Computed values

tetragonal La$_{2}$CoCu$_{3}$As$_{4}$ [P$\bar{4}$m2, #115] / r2SCAN meta-GGA / E_above_hull 114 meV per atom / cohesive energy per atom 4.28 eV atom⁻¹ / DOS at the Fermi level 0.36 per eV per atom / bare linear specific-heat coefficient γ$_{b}$ 8.4 mJ/(mol K²) / volumetric mass density 7.58 g/cc
orthorhombic Mg$_{14}$MnSn [Amm2, #38] / r2SCAN meta-GGA / E_above_hull 48 meV per atom / cohesive energy per atom 1.90 eV atom⁻¹ / DOS at the Fermi level 0.37 per eV per atom / bare linear specific-heat coefficient γ$_{b}$ 14.1 mJ/(mol K²) / volumetric mass density 2.43 g/cc / formation enthalpy with spin-orbit coupling -0.002 eV atom⁻¹
orthorhombic La$_{2}$NiRu$_{2}$ [Immm, #71] / r2SCAN meta-GGA / E_above_hull 49 meV per atom / cohesive energy per atom 5.21 eV atom⁻¹ / DOS at the Fermi level 0.70 per eV per atom / bare linear specific-heat coefficient γ$_{b}$ 8.25 mJ/(mol K²) / volumetric mass density 8.50 g/cc
tetragonal Ca$_{2}$CoIn$_{8}$ [P4/mmm, #123] / r2SCAN meta-GGA / E_above_hull 33 meV per atom / cohesive energy per atom 2.85 eV atom⁻¹ / DOS at the Fermi level 0.38 per eV per atom / bare linear specific-heat coefficient γ$_{b}$ 9.8 mJ/(mol K²) / volumetric mass density 6.78 g/cc
cubic ReO$_{3}$ / r2SCAN meta-GGA / E_above_hull 0.0 meV per atom / cohesive energy per atom 5.78 eV atom⁻¹ / DOS at the Fermi level 0.21 per eV per atom / bare linear specific-heat coefficient γ$_{b}$ 1.96 mJ/(mol K²) / volumetric mass density 7.40 g/cc / formation enthalpy with spin-orbit coupling -1.752 eV atom⁻¹ [experiment: Sommerfeld coefficient = 2.8 mJ/(mol K²) (below 4 K, by quasi-adiabatic calorimetry, on a single crystal), density = 7.43 g/cm³, formation enthalpy = -611.3 kJ/mol (298 K)]
orthorhombic TiNb$_{14}$Cr [Cmmm, #65] / r2SCAN meta-GGA / E_above_hull 41 meV per atom / cohesive energy per atom 6.10 eV atom⁻¹ / DOS at the Fermi level 1.18 per eV per atom / bare linear specific-heat coefficient γ$_{b}$ 44.6 mJ/(mol K²) / volumetric mass density 8.20 g/cc
hexagonal VNiGa [P$\bar{6}$2m, #189] / r2SCAN meta-GGA / E_above_hull 61 meV per atom / cohesive energy per atom 4.34 eV atom⁻¹ / DOS at the Fermi level 0.95 per eV per atom / bare linear specific-heat coefficient γ$_{b}$ 6.72 mJ/(mol K²) / volumetric mass density 7.78 g/cc
monoclinic Mo$_{4}$Mn$_{2}$Al$_{3}$C$_{3}$ [C2/c, #15] / r2SCAN meta-GGA / E_above_hull 83 meV per atom / cohesive energy per atom 5.37 eV atom⁻¹ / DOS at the Fermi level 0.49 per eV per atom / bare linear specific-heat coefficient γ$_{b}$ 13.8 mJ/(mol K²) / volumetric mass density 6.62 g/cc